First-principles data

1. trigonal Ac₆MnGe₂S₁₄ (space group P3): r²SCAN+rVV10 theoretical band gap 1.95 eV
2. tetragonal KCsLiVTe₄ (space group I4̄): SCAN+rVV10 theoretical band gap 0.94 eV
3. Fe2IrBr8 (space group Cm): HSE06 hybrid DFT theoretical band gap 1.63 eV
4. TiNb2Mo (space group F-43m): r²SCAN+rVV10 theoretical band gap 0.00 eV
5. orthorhombic Ag₃TaTe₃Se (space group Cmc2₁): r2SCAN meta-GGA theoretical band gap 1.48 eV
6. monoclinic AcCI (space group C2/m): HSE06 hybrid DFT theoretical band gap 0.00 eV
7. LiCuF4 (space group C2/m): r2SCAN meta-GGA theoretical band gap 0.99 eV
8. orthorhombic Cd₂MgSe₂Te (space group Immm), on the lattice of Pb2MgSe2Te: TASK theoretical band gap 0.26 eV
9. tetragonal AgCuCdSiSe₄ (space group I4̄): DD-RSH-CAM with spin-orbit coupling theoretical band gap 2.14 eV
10. tetragonal CaZnAs₂ (calcium zinc arsenide) (space group P4/nmm): r2SCAN meta-GGA theoretical band gap 0.00 eV
11. rutile magnesium fluoride, -3% biaxial strain in the (001) plane: HSE06@PBE theoretical band gap 9.65 eV [measured: unstrained MgF2 (P42/mnm): band gap = 12.2 eV]
12. monoclinic Y₂BiH₃ (yttrium bismuth hydride) (space group C2/m): r2SCAN meta-GGA theoretical band gap 0.17 eV
13. COS (space group R3m): HSEsol theoretical band gap 6.13 eV
14. tetragonal CdZnGa₄S₈ (cadmium zinc gallium sulfide) (space group P4̄): HSE06 hybrid DFT theoretical band gap 3.40 eV
15. cubic AlNbO₄ (aluminum niobate) (space group F4̄3m), on the lattice of AlVO4: B3PW91 theoretical band gap 7.33 eV
16. tetragonal La₂MnIr₄P₃ (lanthanum manganese iridium phosphide) (space group P4̄m2): r2SCAN meta-GGA theoretical band gap 0.00 eV
17. SrHfO3 (space group Pnma): optB88-vdW theoretical band gap 4.25 eV [measured: SrHfO3 (Pnma): band gap = 6.1 eV (film, spectroscopic ellipsometry)]
18. monoclinic Na₃Cd₂RuO₆ (sodium cadmium ruthenium oxide) (space group C2/m): HSE06 hybrid DFT theoretical band gap 2.52 eV
19. triclinic Na₁₀Co₄O₉ (sodium cobalt oxide) (space group P1̄): r²SCAN+U theoretical band gap 2.20 eV
20. rhombohedral Tl₆UO₁₂ (thallium uranium oxide) (space group R3̄): HSE06 hybrid DFT theoretical band gap 1.42 eV
21. tetragonal YFeO₄ (yttrium iron oxide) (space group I4₁/amd): r²SCAN+U theoretical band gap 0.31 eV
22. triclinic Pb₂Cu₇(AsO₄)₆ (space group P1̄): HSE06 hybrid DFT theoretical band gap 3.35 eV
23. orthorhombic ScZrAl₂ intermetallic (space group Pmma): r2SCAN meta-GGA theoretical band gap 0.00 eV
24. orthorhombic NdS₂ (neodymium disulfide) (space group Pnma): HSE06 hybrid DFT (remark: 4f levels left out) theoretical band gap 1.04 eV